## Ag5ScF8 in #12
DFT-LDA results
calculated band gap: 0.5 eV

## beta-GaS, cell and ions relaxed in r2SCAN+rVV10
G0W0 from r²SCAN results
calculated band gap: 2.8 eV
experiment: band gap 2.52 eV (layered hexagonal, photoconductivity spectroscopy)

## Rb2CeCu3F12 in #8
HSE06 hybrid DFT results
calculated band gap: 3.2 eV

## V8Ir in I4/mmm, (110) surface, 6.3 Å film
DFT (PBEsol) results
calculated band gap: 0.0 eV

## MgBeSi2As4 in I-4
MN15 results
calculated band gap: 3.0 eV

## Cu3AsTe4 in #6
HSE06 hybrid DFT results
calculated band gap: 0.0 eV

## TlGeCl3 in #11
HSE06 hybrid DFT results
calculated band gap: 4.0 eV

## VRh2Sn in #139
r2SCAN meta-GGA results
calculated band gap: 0.0 eV

## Li12As2BiP in #44, -3.6% uniaxial deformation along [010]
HSE06 hybrid DFT results
calculated band gap: 0.9 eV

## Cr3N2 in #166, -2.4% uniaxial deformation along [1-100]
r2SCAN meta-GGA results
calculated band gap: 0.0 eV

## Zr3PdPt2Ga2Al in Amm2
r2SCAN meta-GGA results
calculated band gap: 0.0 eV

## ordered Hf1.5Zr0.5Si in #42
r2SCAN meta-GGA results
calculated band gap: 0.0 eV

## Mg3Au2Sn in #123
HSE06 hybrid DFT results
calculated band gap: 0.0 eV

## Na5AgGe2S7 in #15
DD-r²SCANH with spin-orbit coupling results
calculated band gap: 3.8 eV

## Li2RuSnN in P4/mmm
r2SCAN meta-GGA results
calculated band gap: 0.0 eV

## NbW in Amm2
DFT (PBEsol) results
calculated band gap: 0.0 eV